Computed values

Q: What does r2SCAN meta-GGA give for Y2Cu2S3 (R-3m)?
A: The ρ is 5.28 g/cm³, the energy relative to the most stable decomposition products is 367 meV/atom, the cohesive energy is 4.91 eV/atom and the density of states at the Fermi energy is 0.27 per eV per atom.

Task: estimate the r2SCAN meta-GGA result for Ca2PdIn8 (P4/mmm).
Answer: absolute value of eQV_zz/h at the palladium nucleus 12.2 MHz and max. NQR freq. (Pd) 3.67 MHz

Q: What does r²SCAN+rVV10 give for Sr2MgCl6 (P21/c, no. 14)?
A: The m*_DOS (electrons) is 0.39 m_e, the electron effective density of states (Nc) at 300 K is 6.1e+18 cm^-3, the E_CB2 − E_CB1 is 0.63 eV, the mh* is 2.5 m_e, the hole DOS mass mdh is 2.8 m_e and the effective valence band density of states (300 K) is 1.2e+20 cm^-3.

Q: What does r²SCAN+rVV10 give for BaCdBi2 (I4/mmm, no. 139)?
A: The 400–700 nm absorption cross section per volume of a sphere in water in the small-particle limit is 10 μm²/μm³ and the 700–1350 nm absorption cross section per volume of a sphere in water in the small-particle limit is 9.9 μm²/μm³.

Task: estimate the r2SCAN meta-GGA result for Ca2PbCuF8 (P-1).
Answer: average volume per atom 14.2 Å³ per atom

Q: What does r²SCAN+rVV10 shifted to the HSE06 gap give for Tl3Ac2NpS6 (C2/m, no. 12)?
A: The static refractive index n(0) is 2.50, the high-frequency dielectric constant ε∞ is 6.25, the optical constant n at 589 nm is 2.71, the birefringence in the long-wavelength limit is 0.062 and the lowest photon energy with direct absorption coefficient α_dir ≥ 1 μm⁻¹ is 2.50 eV.

Q: What does HSE06 hybrid DFT give for the cubic double perovskite Ba2CaMoO6(111) surface (outermost layer half a layer of Ca, subsurface Ba, from the bulk band edges)?
A: The conduction band minimum below the vacuum level is 0.47 eV.

Q: What does r²SCAN+rVV10 shifted to the HSE06 gap give for Np2OCl8 (Immm, no. 71)?
A: The static refractive index n(0) is 1.85, the high-frequency dielectric constant ε∞ is 3.43, the optical constant n at 589 nm is 1.92, the birefringence in the long-wavelength limit is 0.191, the optical anisotropy Δn (589 nm) is 0.222 and the Vd is 15.

Task: estimate the SCAN+rVV10 result for moganite (SiO2) (C2/c) (+1% biaxial strain in the (010) plane).
Answer: average volume per atom 12.4 Å³ per atom
Measurements on unstrained SiO2 (C2/c) find a volume of 12.67 Å³/atom (298 K, diffraction).

Task: estimate the r²SCAN+U result for thortveitite-type nickel pyroarsenate.
Answer: Δa/a0 in percent at a ΔV/V0 of 1% 0.41, percentage b-axis strain at 1% volumetric strain 0.41 and percent change in lattice parameter c per 1% change in volume 0.24

Task: estimate the r²SCAN+rVV10 result for the TeSe4I(001) surface (C2/m, no. 12).
Answer: WF 5.42 eV

Task: estimate the r²SCAN+rVV10 result for C8H7CuF3N4O4S (Cc).
Answer: number of electrons in occupied 2p states per F atom 5.1 and occupied F 2p band centre relative to the VBM -6.60 eV

Q: What does HSE06 hybrid DFT give for a two-dimensional crystal of AuCoF6?
A: The calculated largest spacing between adjacent energy levels near the Fermi level is 3.563 eV, the calculated E_LUMO − E_HOMO is 3.563 eV and the maximum local spin moment is 3.135 μB.

Task: estimate the HSE06 hybrid DFT result for Al5BiAs2Se3 (Pmm2, no. 25).
Answer: ρ 4.278 g/cm³, average nearest-neighbor distance ⟨dNN⟩ 2.429 angstrom, lattice parameter a 4.039 angstrom, lattice parameter b 12.02 angstrom, cell length c 5.843 angstrom and average bond length from As to its 4 closest atoms 2.474 angstrom

Task: estimate the PBEsol+DMFT result for Zr3NbSi2C2 (P3m1, no. 156).
Answer: highest long-lived on-site d-electron moment in the paramagnetic (PM) phase 0.134 μB, maximum short-time (τ = 0) d-shell moment 1.696 μB and mass enhancement m*/m 1.034

Task: estimate the HSE06 hybrid DFT result for a neutral Ge vacancy in La3Ga3Ge (Imm2) (35-atom cell).
Answer: DOS near EF (about ±0.4 eV) 0.611 states/eV per atom